Mg5O2(AsO4)2 (P-1, No. 2), spin-restricted
functional: r²SCAN+U
mean atomic volume: 11.8 A^3/atom

Cs4WF10 (I4, No. 79)
functional: DFT (r2SCAN)
mean atomic volume: 23.2 A^3/atom

ordered Hg0.5Zn0.5Te (P3m1, No. 156)
functional: DFT-PBEsol
mean atomic volume: 31.2 A^3/atom

VMo6Cr (Cmmm)
functional: vdW-DF2
mean atomic volume: 15.9 A^3/atom

GdPd (Cmcm, No. 63)
functional: optB88-vdW
mean atomic volume: 23.0 A^3/atom
observed: volume = 22.41 Å³/atom (diffraction)

CoP (Cmc2_1, No. 36)
functional: DFT (r2SCAN)
mean atomic volume: 11.7 A^3/atom
observed: CoP (Pnma): volume = 11.66 Å³/atom (diffraction)

NiCu2Zn (I-4m2)
functional: DFT (r2SCAN)
mean atomic volume: 11.5 A^3/atom
observed: NiCu2Zn (P4/mmm): volume = 12.01 Å³/atom (diffraction)

Sn3WTe5 (Pc, No. 7)
functional: HSE06+D3
mean atomic volume: 28.0 A^3/atom

SrLaVO4 (Cc, No. 9)
functional: r²SCAN+U
mean atomic volume: 13.6 A^3/atom

Cs3PmTm2S6 (C2/m, No. 12)
functional: r²SCAN+rVV10
mean atomic volume: 28.6 A^3/atom

ordered Ga0.375Al0.625P0.125As0.875 (R3m, No. 160), under 3 GPa
functional: GFN1-xTB (tight binding)
mean atomic volume: 21.5 A^3/atom

H3OCl (R3m, No. 160)
functional: DFT (LDA)
remark: doubtful: it relaxed to a cell whose proportions differ from the given one's by over 8%
mean atomic volume: 9.9 A^3/atom